DFT results

Crystal, Symmetry, System, Theory, Remark, Result, expt.
BiGaO3, "Pc, monoclinic", -, r2SCAN meta-GGA, -, magnetic moment 0.00 Bohr magnetons per atom, -
KTlO2, "R-3m, rhombohedral", "S_O, 1 in 26", HSE06 hybrid DFT, -, calculated widest gap in the density of states around EF 2.044 eV; calculated energy gap between occupied and unoccupied states 2.044 eV, -
Pt3CrO8, "P6_3mc, hexagonal", -, r2SCAN meta-GGA, -, K0 145 GPa, -
SrZn4Sn3, P4/mmm, -, r2SCAN meta-GGA, -, interband imaginary permittivity ε″ at 3 eV 21; interband imaginary permittivity ε″ at 5 eV 4.2, -
PbZn4S5, "I-4m2, tetragonal", -, MS0, -, formation energy -0.67 eV/atom, -
ZrOS, "P2_13, cubic", S_i, HSE06 hybrid DFT, -, transition level ε(2+/0) measured from the VBM 0.73 eV; transition level ε(2+/0) measured down from the CBM 2.81 eV; transition level ε(0/2-) measured from the VBM 2.95 eV; transition level ε(0/2-) measured down from the CBM 0.59 eV, -
C15 HfCo2, "Fd-3m, cubic", -, DFT (PBE), -, formation energy -0.37 eV/atom, "formation enthalpy -118.2 kJ/mol, or -0.4084 eV/atom (298 K, direct synthesis calorimetry)"
LaPdPtAl, "R3m, rhombohedral", -, r2SCAN meta-GGA, -, mean Bader atomic volume of lanthanum 21.8 Å³; mean Bader atomic volume of palladium 24.1 Å³; mean Bader atomic volume of platinum 28.7 Å³; mean Bader atomic volume of aluminum 8.8 Å³, -
Ag2CdI4, I-42m, -, r2SCAN meta-GGA, -, lowest q = 0 optical phonon frequency ν_opt (minus sign if imaginary) 29.85 cm-1, -
Na2SrMnV2O8, P21/c, -, HSE06 hybrid DFT, -, calculated smallest valence-to-conduction band separation at the same k-point 3.42 eV, -
Cu2Al2Te3Se, "C2, monoclinic", "Al_Cu, in the growth that favours it most", r2SCAN+rVV10 with HSE06 band edges, further charges may be stable, defect formation energy at the valence band maximum (q = +2) 0.23 eV; defect formation energy at the valence band maximum (q = +1) 1.61 eV; defect formation energy at the valence band maximum (q = 0) 2.75 eV, -
V2WO8, "Cm, monoclinic", -, r2SCAN meta-GGA, -, conduction-band Fröhlich electron–phonon coupling constant 3.58; electron polaron stabilization energy 234 meV; effective LO phonon energy ħω_LO 64 meV, -